Calculations on VMnSb2O8 in Cmmm with r²SCAN+U yield a volume per atom of 11.2 Å³/atom.
With PBE, we obtain for Li2WO6Te in P21/c a volume per atom of 12.7 Å³/atom. As measured, it has a volume of 12.21 Å³/atom (293 K, diffraction).
With r²SCAN, we obtain for CaAgCuSi2 in I-4m2 a volume per atom of 17.6 Å³/atom.
With PBEsol, we obtain for Al2GaInO6 in R-3 (+0.5% uniaxial strain along [0001]) a volume per atom of 10.6 Å³/atom.
With r²SCAN, we obtain for Ti4FeRh in P4/mmm (-1% uniaxial strain along [110]) a volume per atom of 14.6 Å³/atom.
Calculations on spinel CdCr2S4 in Fd-3m with PBEsol yield a volume per atom of 18.7 Å³/atom. Experiment gives CdCr2S4 (Fd-3m) a volume of 19.05 Å³/atom (diffraction).
Calculations on AuCa2Sb in Fm-3m with vdW-DF3-opt2 yield a volume per atom of 25.7 Å³/atom.
Calculations on hexachlorobenzene (C6Cl6) (+1% biaxial strain in the (100) plane) with rVV10 yield a volume per atom of 18.1 Å³/atom.
Calculations on AlPd8 in I4/mmm (at 1.5 GPa) with EAM (force field) yield a volume per atom of 14.8 Å³/atom.
Calculations on Lu2S3 in R-3m (-1% biaxial strain in the (0001) plane) with MACE-MPA-0+D3(BJ) (machine-learned potential) yield a volume per atom of 23.9 Å³/atom.
Calculations on Sc3NiO6 in Ibca with r²SCAN+U yield a volume per atom of 11.3 Å³/atom.
Calculations on NbTaZnSb3 in I212121 with PBEsol yield a volume per atom of 19.7 Å³/atom.